Task: estimate the r2SCAN+U result for alpha-Fe2O3 in R-3c.
Answer: largest atomic moment 3.89 μB, magnetisation 0.00 T and lead of parallel spins over the best other order -254 meV per magnetic atom
As measured, it has an ordered moment of 5 μB (α, corundum, for Fe) and a saturation magnetisation of 0.003 T (α, canted antiferromagnet, weak net moment).

Q: What does DFT-r2SCAN give for corundum-type gallium sesquioxide?
A: The highest zone-centre line's slope with pressure is 4.56 cm⁻¹ per GPa, the highest zone-centre line's Grüneisen parameter is 1.53, the highest Raman-active line's slope with pressure is 4.75 cm⁻¹ per GPa, the least Grüneisen parameter of a zone-centre line above 50 cm⁻¹ is 0.60, the bulk modulus under hydrostatic pressure is 234 GPa and the highest vibration at Γ, without the longitudinal shift is 700 cm⁻¹.
As measured, Ga2O3 (corundum, R-3c) has a highest zone-centre phonon of 686.7 cm⁻¹ (film, Raman scattering).

Task: estimate the DFT-r2SCAN result for the potassium niobium oxide K₃NbO₄ in Pmn2₁.
Answer: density 2.64 g/cm³, energy above competing phases 16 meV/atom and cohesive energy 4.92 eV/atom

Q: What does DFT-PBEsol give for HfSiC₂ in P3m1 ([11̄00] axis strained uniaxially by +2%) (remark: doubtful)?
A: The lattice thermal conductivity along the c axis at 300 K is 27.10 W/(m K).

Q: What does DFT-PBE give for neutral V_Ge (site 2 of 3) in Ge₅Si₉ in C2 (28-atom supercell, Si-rich conditions)?
A: The formation energy is 3.53 eV.

Task: estimate the r2SCAN+U result for Fe3GaO6 in Pna21.
Answer: formation energy -1.81 eV per atom

Q: What does DFT-r2SCAN give for the potassium vanadium tungsten oxide KVW₂O₉ in Cmm2?
A: The magnetic moment is 0.00 μB per atom.

Q: What does r2SCAN+rVV10 give for Cu2S in P42/mnm?
A: The formation energy is -0.19 eV per atom.
When Cu2S (α) is measured, the formation enthalpy is -79.5 kJ/mol (298.15 K).

Q: What does DFT-HSE06 give for InAl₂P₂Sb in I4̄m2?
A: The calculated band gap is 1.58 eV.

Q: What does DFT-r2SCAN give for LiMnAs in P-62m?
A: The density is 4.75 g/cm³, the cohesive energy is 3.13 eV/atom and the states at Fermi level is 0.05 per eV per atom.
In the lab, LiMnAs (LiMnP type, P4/nmm) shows a density of 4.02 g/cm³ (measured density).

Q: What does r2SCAN+rVV10 give for the rubidium palladium arsenide Rb₂PdAs₂ in Cmcm?
A: The density is 4.73 g/cm³, the energy above competing phases is -82 meV/atom and the cohesive energy is 3.06 eV/atom.

Q: What does SCAN give for rock-salt barium monoselenide?
A: The electron effective mass is 0.39 electron masses.

Q: What does DFT-PBE give for the lanthanum yttrium platinum silicide LaYPt₄Si₄ in Cmmm?
A: The density of states within about 0.4 eV of the Fermi level is 0.353 states/eV per atom.

Task: estimate the DFT-PBE result for BeB2O4 in P21/m.
Answer: formation energy -2.46 eV per atom

Q: What does DFT-r2SCAN give for the lutetium cobalt boride LuCo₄B in Cmmm (treated as non-magnetic)?
A: The formation energy is -0.10 eV per atom.

Q: What does r2SCAN+rVV10 give for trigonal trimagnesium dibismuthide?
A: The density is 5.91 g/cm³, the energy above competing phases is -75 meV/atom and the cohesive energy is 2.42 eV/atom.
When it is measured, the density is 5.945 g/cm³ (298 K).